DFT results

[a hybrid's calculation of manganese's light (HSE06 ΔSCF on r2SCAN+U's structure, scaled to measurement)] Mg2CdSe3 (Cmc21): energy of Mn²⁺'s emission = 2.22 eV